Calculated properties

With r2SCANh, we obtain for LiAlTiO4 [Imma] (remark: without LO-TO splitting) a highest Γ-point phonon frequency of 713 cm^-1.
With EAM (force field), we obtain for Co3NiCu2 [P4mm] (remark: without LO-TO splitting) a highest Γ-point phonon frequency of 309 cm^-1.
Calculations on Sc4SeS3 [Cmmm] with PET-OMAD-S (machine-learned potential) (remark: without LO-TO splitting) yield a highest Γ-point phonon frequency of 370 cm^-1.
Calculations on ScMo5 [Cmmm] with PET-MAD-S 1.6 (machine-learned potential) (remark: without LO-TO splitting) yield a highest Γ-point phonon frequency of 278 cm^-1.
Calculations on Ca2ZnMoO6 [R3] with r2SCAN (remark: without LO-TO splitting) yield a highest Γ-point phonon frequency of 799 cm^-1.
Calculations on Cd2PbO4 [C2/m] with MACE-MPA-0+D3(BJ) (machine-learned potential) (remark: without LO-TO splitting) yield a highest Γ-point phonon frequency of 560 cm^-1.
Calculations on SrNi2O4 [P21/m] with r2SCAN+U (remark: without LO-TO splitting) yield a highest Γ-point phonon frequency of 666 cm^-1.
Calculations on CaS2 [I4/mcm] with LDA (remark: without LO-TO splitting) yield a highest Γ-point phonon frequency of 482 cm^-1.
Calculations on SrRh2P2 [P3221] with PET-MAD-S 1.6 (machine-learned potential) (remark: without LO-TO splitting) yield a highest Γ-point phonon frequency of 444 cm^-1.
Calculations on CuIrSnS4 [Imma] with PBEsol (remark: without LO-TO splitting) yield a highest Γ-point phonon frequency of 385 cm^-1.
Calculations on KAlP4O12 [C2/m] with r2SCAN (remark: without LO-TO splitting) yield a highest Γ-point phonon frequency of 1330 cm^-1.
Calculations on cubic BAs with r2SCAN0 (remark: without LO-TO splitting) yield a highest Γ-point phonon frequency of 729 cm^-1. Measurements on BAs (F-43m) find a highest zone-centre phonon of 697.7 cm⁻¹ (zinc blende, single crystal, Raman spectroscopy).